DFT-r2SCAN predicts that TiTaC2 [#123] has a theoretical E_gap of 0.00 eV.
DFT-HSE06 predicts that AuRhSe2 [#166] has a theoretical E_gap of 0.84 eV.
DFT-HSE06 predicts that C14H12MnN2O6 [#14] has a theoretical E_gap of 2.52 eV.
DFT-r2SCAN gives ScRhP [#62] a theoretical E_gap of 0.00 eV.
DFT-PBEsol predicts that Hf4C2TeSe [#160] ((1,1) superlattice) has a theoretical E_gap of 0.00 eV.
DFT-HSE06 gives Ag2H2F5 [#12] a theoretical E_gap of 0.57 eV.
DFT-PBEsol gives NaRbBi2Se4 [#5] (in the unit cell of NaRbBi2S4) a theoretical E_gap of 0.76 eV.
DFT-HSE06 predicts that K2NaZnF6 [#225] has a theoretical E_gap of 0.68 eV.
DFT-HSE06 predicts that Ba2MgIrO6 [Fm-3m] has a theoretical E_gap of 1.64 eV.
DFT-HSE06 predicts that Cu2ZrTeSeS [#12] has a theoretical E_gap of 0.56 eV.
When unstrained Cu2O (Pn-3m) is measured, the band gap is 2.1 eV (direct). DFT-PBEsol predicts that cuprite (dicopper oxide) (+3% shear, axes [110] and [001]) has a theoretical E_gap of 0.54 eV.
revTPSS gives TiCo2Si6 [#164] a theoretical E_gap of 0.00 eV.
DFT-HSE06 predicts that C9H11O2N3S [#9] has a theoretical E_gap of 3.36 eV.
r2SCAN+U predicts that Y2MgVO6 [P21/c] has a theoretical E_gap of 1.35 eV.
DFT-HSE06 gives NiP2O7 [#2] a theoretical E_gap of 2.00 eV.
DFT-HSE06 gives SrCa3Po4 [#221] a theoretical E_gap of 2.16 eV.
evGW0@r2SCAN gives In5GaP4Sb2 [#8] a theoretical E_gap of 0.53 eV.
DFT-HSE06 gives ScTaRh2Sb2 [#31] a theoretical E_gap of 1.20 eV.
DFT-r2SCAN predicts that PbTi3O7 [P21/m] has a theoretical E_gap of 2.36 eV.
BEEF-vdW predicts that dimorphite (tetraarsenic trisulfide) has a theoretical E_gap of 2.43 eV.
As measured, RbAuI3 (C2/m) has a band gap of 1.11 eV (distorted double perovskite, monoclinic, powder absorption spectroscopy). revPBE gives RbAuI3 [#12] (remark: it relaxed far from the starting structure) a theoretical E_gap of 0.86 eV.
r2SCAN+rVV10 gives AgSbBr6 [#84] a theoretical E_gap of 0.69 eV.
MS-B86bl predicts that Sc3InO6 [R3] has a theoretical E_gap of 4.36 eV.
Experiment gives VRu (Pm-3m) a band gap of 0 eV (CsCl type, a metal, no gap). r2SCAN+rVV10 gives B2 VRu [#221] a theoretical E_gap of 0.00 eV.
DFT-HSE06 gives K2InTiI6 [#1] a theoretical E_gap of 1.75 eV.
DFT-HSE06 gives pyrochlore Lu2Ru2O7 a theoretical E_gap of 1.56 eV.
DFT-r2SCAN predicts that Ba3Zn4Ga4 [#71] has a theoretical E_gap of 0.00 eV.
DFT-HSE06 predicts that Rb2PuAs2O6 [#12] has a theoretical E_gap of 2.72 eV.
HSE03 predicts that ZnTiGa2 [#123] (in the unit cell of MgTiGa2) has a theoretical E_gap of 0.00 eV.
DFT-HSE06 gives beta-thallous nitrate a theoretical E_gap of 4.68 eV.
DFT-HSE06 gives calcium metaniobate [#14] a theoretical E_gap of 4.74 eV.
DFT-HSE06 gives CoCrS2 [#115] a theoretical E_gap of 0.00 eV.